At the r²SCAN level, Rh5La2B4 in Fmmm, #69 shows a Drude plasma frequency of 2.68 eV, a Fermi velocity v_F (rms) of 3.38 ×10⁵ m/s, a ρλ of 24.6 ×10⁻¹⁶ Ω m², a lowest plasma frequency ω_p of 1.81 eV, a largest principal value of ω_p of 3.64 eV and a ρ_0λ along the best axis of 14.6 ×10⁻¹⁶ Ω m². According to r²SCAN, Gd6C3Cl5 in C2/m, #12 has a Drude plasma frequency of 1.51 eV, a Fermi velocity v_F (rms) of 4.31 ×10⁵ m/s, a ρλ of 98.7 ×10⁻¹⁶ Ω m², a lowest plasma frequency ω_p of 0.20 eV, a largest principal value of ω_p of 2.57 eV and a ρ_0λ along the best axis of 35.0 ×10⁻¹⁶ Ω m². According to r2SCAN+rVV10, Tb10B2Br15 in P-1 has a Drude plasma frequency of 1.12 eV, a Fermi velocity v_F (rms) of 2.09 ×10⁵ m/s, a ρλ of 85.5 ×10⁻¹⁶ Ω m², a lowest plasma frequency ω_p of 0.66 eV, a largest principal value of ω_p of 1.51 eV and a ρ_0λ along the best axis of 50.1 ×10⁻¹⁶ Ω m². At the r²SCAN level, Pd7CaGe2 in I4/mmm, #139 shows a Drude plasma frequency of 3.44 eV, a Fermi velocity v_F (rms) of 4.75 ×10⁵ m/s, a ρλ of 21.3 ×10⁻¹⁶ Ω m², a lowest plasma frequency ω_p of 3.24 eV, a largest principal value of ω_p of 3.82 eV and a ρ_0λ along the best axis of 16.3 ×10⁻¹⁶ Ω m². At the r2SCAN+U level, Pu2UF8 in C2/m, #12 shows a Drude plasma frequency of 0.36 eV, a Fermi velocity v_F (rms) of 0.28 ×10⁵ m/s, a ρλ of 111 ×10⁻¹⁶ Ω m², a lowest plasma frequency ω_p of 0.21 eV, a largest principal value of ω_p of 0.50 eV and a ρ_0λ along the best axis of 59.7 ×10⁻¹⁶ Ω m². According to r²SCAN, PaBa3Li2O6 in P-3m1, #164 has a Drude plasma frequency of 1.83 eV, a Fermi velocity v_F (rms) of 4.26 ×10⁵ m/s, a ρλ of 62.0 ×10⁻¹⁶ Ω m², a lowest plasma frequency ω_p of 0.07 eV, a largest principal value of ω_p of 2.24 eV and a ρ_0λ along the best axis of 41.4 ×10⁻¹⁶ Ω m². At the r2SCAN+rVV10 level, NpTe3 in Cmcm, #63 shows a Drude plasma frequency of 5.12 eV, a Fermi velocity v_F (rms) of 10.9 ×10⁵ m/s, a ρλ of 21.3 ×10⁻¹⁶ Ω m², a lowest plasma frequency ω_p of 0.53 eV, a largest principal value of ω_p of 6.43 eV and a ρ_0λ along the best axis of 13.8 ×10⁻¹⁶ Ω m². At the r²SCAN level, GaPt7Ca2Si3 in I-4m2, #119 shows a Drude plasma frequency of 3.26 eV, a Fermi velocity v_F (rms) of 5.52 ×10⁵ m/s, a ρλ of 26.3 ×10⁻¹⁶ Ω m², a lowest plasma frequency ω_p of 1.62 eV, a largest principal value of ω_p of 3.82 eV and a ρ_0λ along the best axis of 19.1 ×10⁻¹⁶ Ω m². According to r²SCAN, SnIn2La3 in P-3m1, #164 has a Drude plasma frequency of 3.01 eV, a Fermi velocity v_F (rms) of 4.89 ×10⁵ m/s, a ρλ of 30.0 ×10⁻¹⁶ Ω m², a lowest plasma frequency ω_p of 2.96 eV, a largest principal value of ω_p of 3.12 eV and a ρ_0λ along the best axis of 29.4 ×10⁻¹⁶ Ω m². At the r²SCAN level, YAg2Ga2 in P4/nmm shows a Drude plasma frequency of 5.55 eV, a Fermi velocity v_F (rms) of 7.13 ×10⁵ m/s, a ρλ of 12.0 ×10⁻¹⁶ Ω m², a lowest plasma frequency ω_p of 4.92 eV, a largest principal value of ω_p of 5.83 eV and a ρ_0λ along the best axis of 10.6 ×10⁻¹⁶ Ω m². At the r²SCAN level, RhNb2Ti2 in I4/mmm, #139 shows a Drude plasma frequency of 5.27 eV, a Fermi velocity v_F (rms) of 4.41 ×10⁵ m/s, a ρλ of 8.16 ×10⁻¹⁶ Ω m², a lowest plasma frequency ω_p of 3.11 eV, a largest principal value of ω_p of 6.06 eV and a ρ_0λ along the best axis of 6.11 ×10⁻¹⁶ Ω m². According to r²SCAN, AuPdZrHf in P4mm, #99 has a Drude plasma frequency of 4.20 eV, a Fermi velocity v_F (rms) of 5.09 ×10⁵ m/s, a ρλ of 14.6 ×10⁻¹⁶ Ω m², a lowest plasma frequency ω_p of 4.03 eV, a largest principal value of ω_p of 4.28 eV and a ρ_0λ along the best axis of 13.8 ×10⁻¹⁶ Ω m². At the r²SCAN level, ZnAg2Ba5 in I4/mcm, #140 shows a Drude plasma frequency of 1.66 eV, a Fermi velocity v_F (rms) of 2.53 ×10⁵ m/s, a ρλ of 49.0 ×10⁻¹⁶ Ω m², a lowest plasma frequency ω_p of 1.56 eV, a largest principal value of ω_p of 1.71 eV and a ρ_0λ along the best axis of 46.7 ×10⁻¹⁶ Ω m². According to r²SCAN, IrNi2Mo in Pnma, #62 has a Drude plasma frequency of 3.11 eV, a Fermi velocity v_F (rms) of 2.58 ×10⁵ m/s, a ρλ of 14.7 ×10⁻¹⁶ Ω m², a lowest plasma frequency ω_p of 2.57 eV, a largest principal value of ω_p of 3.45 eV and a ρ_0λ along the best axis of 11.6 ×10⁻¹⁶ Ω m². At the r²SCAN level, CuZr2S4 in Fd-3m shows a Drude plasma frequency of 3.24 eV, a Fermi velocity v_F (rms) of 4.57 ×10⁵ m/s and a ρλ of 21.9 ×10⁻¹⁶ Ω m². At the r²SCAN level, PtPd5Zr2 in Pbam, #55 shows a Drude plasma frequency of 2.49 eV, a Fermi velocity v_F (rms) of 4.02 ×10⁵ m/s, a ρλ of 42.4 ×10⁻¹⁶ Ω m², a lowest plasma frequency ω_p of 2.45 eV, a largest principal value of ω_p of 2.52 eV and a ρ_0λ along the best axis of 39.9 ×10⁻¹⁶ Ω m². At the r²SCAN level, BiGa4In in P6/mmm, #191 shows a Drude plasma frequency of 7.18 eV, a Fermi velocity v_F (rms) of 10.8 ×10⁵ m/s, a ρλ of 10.8 ×10⁻¹⁶ Ω m², a lowest plasma frequency ω_p of 6.43 eV, a largest principal value of ω_p of 7.53 eV and a ρ_0λ along the best axis of 9.65 ×10⁻¹⁶ Ω m². According to r²SCAN, Sn4Co4Sr3 in I-43m, #217 has a Drude plasma frequency of 1.80 eV, a Fermi velocity v_F (rms) of 2.46 ×10⁵ m/s, a ρλ of 41.7 ×10⁻¹⁶ Ω m² and a current spin polarization of 13 %. According to r²SCAN, In2AgMgSc4 in R-3m, #166 has a Drude plasma frequency of 2.44 eV, a Fermi velocity v_F (rms) of 2.46 ×10⁵ m/s, a ρλ of 22.0 ×10⁻¹⁶ Ω m², a lowest plasma frequency ω_p of 2.41 eV, a largest principal value of ω_p of 2.48 eV and a ρ_0λ along the best axis of 21.6 ×10⁻¹⁶ Ω m². According to r²SCAN, BiZr5P2 in I4/mcm, #140 has a Drude plasma frequency of 2.38 eV, a Fermi velocity v_F (rms) of 3.06 ×10⁵ m/s, a ρλ of 27.8 ×10⁻¹⁶ Ω m², a lowest plasma frequency ω_p of 2.14 eV, a largest principal value of ω_p of 2.80 eV and a ρ_0λ along the best axis of 20.4 ×10⁻¹⁶ Ω m². As measured, PdTe2 (P-3m1) has a plasma energy of 4.5 eV (in the basal plane, 10 K, infrared reflectivity). At the r2SCAN+rVV10 level, PdTe2 in Pnma shows a Drude plasma frequency of 3.84 eV, a Fermi velocity v_F (rms) of 5.78 ×10⁵ m/s, a ρλ of 20.3 ×10⁻¹⁶ Ω m², a lowest plasma frequency ω_p of 3.57 eV, a largest principal value of ω_p of 4.09 eV and a ρ_0λ along the best axis of 18.5 ×10⁻¹⁶ Ω m². At the r²SCAN level, Rh3RuY2Si4 in P-4m2, #115 shows a Drude plasma frequency of 4.07 eV, a Fermi velocity v_F (rms) of 5.48 ×10⁵ m/s, a ρλ of 17.0 ×10⁻¹⁶ Ω m², a lowest plasma frequency ω_p of 3.80 eV, a largest principal value of ω_p of 4.58 eV and a ρ_0λ along the best axis of 14.9 ×10⁻¹⁶ Ω m². According to r²SCAN, AuPd3Y2Si4 in P-4m2, #115 has a Drude plasma frequency of 5.21 eV, a Fermi velocity v_F (rms) of 7.09 ×10⁵ m/s, a ρλ of 13.3 ×10⁻¹⁶ Ω m², a lowest plasma frequency ω_p of 4.64 eV, a largest principal value of ω_p of 6.20 eV and a ρ_0λ along the best axis of 10.1 ×10⁻¹⁶ Ω m². According to r²SCAN, Ga3Ir in Imm2, #44 has a Drude plasma frequency of 2.24 eV, a Fermi velocity v_F (rms) of 5.39 ×10⁵ m/s, a ρλ of 60.4 ×10⁻¹⁶ Ω m², a lowest plasma frequency ω_p of 1.60 eV, a largest principal value of ω_p of 2.90 eV and a ρ_0λ along the best axis of 46.0 ×10⁻¹⁶ Ω m².